Calculations on guyanaite (CrHO₂) (space group Pmn2₁, #31) (transition: Néel) with r2SCAN+U fit to orders yield a Curie-Weiss temperature from energy mapping of 8 K. Experimentally, CrHO2 (R-3m) has a Curie-Weiss temperature of -279.6 K.
With r2SCAN+U fit to orders, we obtain for hexagonal MnO (space group P6₃/mmc, #194) (transition: Néel) a Curie-Weiss temperature from energy mapping of -468 K, a magnon bandwidth from energy mapping of 33 meV and a magnon velocity from energy mapping of 12.0 km/s. Measurements on MnO (Fm-3m) find a Curie-Weiss temperature of -548 K.
Calculations on monoclinic Bi₃GdO₆ (space group P2/c, #13) (transition: Néel) with r2SCAN+rVV10 fit to orders yield a Curie-Weiss temperature from energy mapping of -4 K.
With r2SCAN fit to orders, we obtain for NiFeVO5 (space group C2/c) (transition: Néel) a Curie-Weiss temperature from energy mapping of -584 K, a magnon bandwidth from energy mapping of 87 meV and a magnon velocity from energy mapping of 35.3 km/s.
Calculations on orthorhombic Mn₃S₂Se (space group Immm, #71) (transition: Néel) with r2SCAN fit to orders yield a Curie-Weiss temperature from energy mapping of -552 K.
With r2SCAN+U fit to orders, we obtain for BaFe2O4 (space group P31m) (transition: Néel) a Curie-Weiss temperature from energy mapping of -1348 K.
Calculations on hexagonal F₃Fe (space group P6/mmm, #191) with r2SCAN+U fit to orders yield a Curie-Weiss temperature from energy mapping of -617 K. Experimentally, it has a Curie-Weiss temperature of -600 K (hexagonal tungsten bronze, approximate).
Calculations on hexagonal I₃NiRb (space group P6₃/mmc, #194) (transition: Néel) with r2SCAN+rVV10 fit to orders yield a Curie-Weiss temperature from energy mapping of -126 K.
With r2SCAN+U fit to orders, we obtain for trigonal Mn₅O₆Sr (space group P31m, #157) (transition: Néel) a Curie-Weiss temperature from energy mapping of -658 K.
With r2SCAN+U fit to orders, we obtain for Mn2F5 (space group P-1) a Curie-Weiss temperature from energy mapping of 226 K and a MFA antiferromagnetic transition temperature T_N by energy-mapping analysis of 310 K. When Mn2F5 (phase not stated) is measured, the Curie-Weiss temperature is -45 K (magnetic susceptibility).
Calculations on orthorhombic AlCrS₄V (space group Pmc2₁, #26) (transition: Néel) with r2SCAN fit to orders yield a Curie-Weiss temperature from energy mapping of -329 K.
With r2SCAN+U fit to orders, we obtain for triclinic Cr₂F₅ (space group P1̄, #2) (transition: Néel) a Curie-Weiss temperature from energy mapping of -533 K. Measurements on Cr2F5 (phase not stated) find a Curie-Weiss temperature of -95 K (magnetic susceptibility).
With r2SCAN+U fit to orders, we obtain for monoclinic Fe₂O₃ (space group C2/m, #12) (transition: Curie) a Curie-Weiss temperature from energy mapping of -1353 K. Experiment gives Fe2O3 (hematite, R-3c) a Curie-Weiss temperature of -2000 K.
With r2SCAN+U fit to orders, we obtain for tetragonal GeMn₂O₆ (space group P4₂/mnm, #136) (transition: Néel) a Curie-Weiss temperature from energy mapping of -71 K, a magnon bandwidth from energy mapping of 13 meV and a magnon velocity from energy mapping of 4.0 km/s.
Calculations on rhombohedral AlCrO₃ (space group R3c, #161) (transition: Curie) with r2SCAN+U fit to orders yield a Curie-Weiss temperature from energy mapping of 99 K, a magnon bandwidth from energy mapping of 36 meV and a spin-wave stiffness constant from a fit to the energies of magnetic configurations of 32 meV Å².
With r2SCAN fit to orders, we obtain for tetragonal MnNbO₄ (space group I4₁md, #109) (transition: Curie) a Curie-Weiss temperature from energy mapping of 157 K, a magnon bandwidth from energy mapping of 44 meV and a spin-wave stiffness constant from a fit to the energies of magnetic configurations of 20 meV Å². Experiment gives MnNbO4 (rutile, P42/mnm) a Curie-Weiss temperature of -60 K (fit 78 to 295 K, magnetic susceptibility).